Simulation summary

TlMn3O8 (C2/m) by r2SCAN+U → saturation magnetic polarisation Js 0.42 T, spin polarization P at the Fermi energy 100 %
trigonal Li2UBr6 (P-31c, No. 163) by r2SCAN+rVV10 → saturation magnetic polarisation Js 0.091 T
cubic Nb2CrMn (Fm-3m, No. 225) by DFT (r2SCAN) → saturation magnetic polarisation Js 0.14 T, spin polarization P at the Fermi energy -56 %
orthorhombic EuIr2B2 (Fddd, No. 70) by DFT (r2SCAN) → saturation magnetic polarisation Js 1.07 T, spin polarization P at the Fermi energy 63 %
NiPd14Au (Amm2) by DFT (r2SCAN) → saturation magnetic polarisation Js 0.30 T, spin polarization P at the Fermi energy -74 %
rhombohedral Rb2HgNpBr6 (R3, No. 146) by r2SCAN+U → saturation magnetic polarisation Js 0.077 T
SrVF6 (P-1) by r2SCAN+U → saturation magnetic polarisation Js 0.12 T
orthorhombic NiPt5Cu6 (Immm, No. 71) by DFT (r2SCAN) → saturation magnetic polarisation Js 0.084 T, spin polarization P at the Fermi energy -35 %
Ba2CaCuCr2F14 (C2/c) by r2SCAN+U → saturation magnetic polarisation Js 0.22 T
tetragonal TaMn3Rh4 (P4/mmm, No. 123) by DFT (r2SCAN) → saturation magnetic polarisation Js 1.41 T, spin polarization P at the Fermi energy 54 %
monoclinic Zn3Mn3O8 (C2/m, No. 12) by DFT (r2SCAN) → saturation magnetic polarisation Js 0.87 T
tetragonal EuZn2Ge2 (I4/mmm, No. 139) by DFT (r2SCAN) → saturation magnetic polarisation Js 0.83 T, spin polarization P at the Fermi energy 47 % [expt.: saturation moment per atom 1.32 μB (powder, in a saturating field, 2 K, magnetization at 5.5 T)]